First-principles data

Li₂FeSiO₄ (#14)
functional: r2SCAN+U
average volume per atom: 10.4 Å3/atom
experimental value: Li2FeSiO4 (Pmn21): volume = 10.44 Å³/atom (diffraction)

SrZnAl₃ (#107)
functional: r2SCAN meta-GGA
average volume per atom: 21.0 Å3/atom

Sr2Ir2Sn (C2/c)
functional: r2SCAN meta-GGA
average volume per atom: 24.8 Å3/atom

Au₂S (#224), at 4 GPa
functional: DFT (PBEsol)
average volume per atom: 22.9 Å3/atom
experimental value: Au2S (Pn-3m) at ambient pressure: volume = 21.09 Å³/atom (diffraction)

fluorite-type PtGa₂ (#225)
functional: DFT (PBEsol)
average volume per atom: 17.3 Å3/atom
experimental value: volume = 17.21 Å³/atom (diffraction)

MgAuGa₂ (#186)
functional: r2SCAN meta-GGA
average volume per atom: 18.5 Å3/atom

ordered Hf₀.₇₅Zr₀.₂₅Se₁.₂₅Te₀.₇₅ (#6), -1.5% biaxial strain in the (001) plane
functional: r2SCAN+rVV10
average volume per atom: 27.0 Å3/atom

Na2PbF6 (P-31m)
functional: r2SCAN+rVV10
average volume per atom: 13.9 Å3/atom

NaOsO3 (Cmcm), no spin
functional: r2SCAN meta-GGA
average volume per atom: 10.7 Å3/atom

H6Si5O2F4 (P1)
functional: r2SCAN+rVV10
average volume per atom: 15.2 Å3/atom

SrNbN2 (R-3m), no spin
functional: DFT (PBE)
average volume per atom: 13.4 Å3/atom

KNaZrTe₃ (#4)
functional: r2SCAN+rVV10
average volume per atom: 35.9 Å3/atom

MoP (P-6m2)
functional: DFT (PBEsol)
average volume per atom: 14.2 Å3/atom
experimental value: volume = 14.35 Å³/atom (diffraction)

Cr₂V₃Se₆ (#162)
functional: r2SCAN meta-GGA
average volume per atom: 19.2 Å3/atom

BaNd₂ZnO₅ (#140)
functional: r2SCAN meta-GGA
average volume per atom: 14.7 Å3/atom
experimental value: volume = 14.72 Å³/atom (diffraction)

HfWRuC (P-6m2)
functional: PET-MAD-S 1.6 (machine-learned potential)
average volume per atom: 13.8 Å3/atom

Cs₂ZrF₆ (#186)
functional: r2SCAN meta-GGA
average volume per atom: 20.6 Å3/atom
experimental value: Cs2ZrF6 (P-3m1): volume = 19.81 Å³/atom (diffraction)

pyrochlore Lu₂Ru₂O₇
functional: r2SCAN meta-GGA
average volume per atom: 11.5 Å3/atom

Mg₃UN₄ (#139)
functional: DFT (PBE)
average volume per atom: 11.6 Å3/atom

YbNi2Ge2 (I4/mmm)
functional: r2SCAN meta-GGA
average volume per atom: 15.9 Å3/atom

LaZrPN4 (P21/m)
functional: r2SCAN meta-GGA
average volume per atom: 13.1 Å3/atom

AgSbTe₂ (#227)
functional: DFT (PBE)
average volume per atom: 28.6 Å3/atom
experimental value: AgSbTe2 (P4/mmm): volume = 27.91 Å³/atom (293 K, diffraction)

AuGaO₂ (#166)
functional: PET-OMat-S (machine-learned potential)
average volume per atom: 12.5 Å3/atom

Zr₂AuAl₃ (#166)
functional: r2SCAN meta-GGA
average volume per atom: 17.7 Å3/atom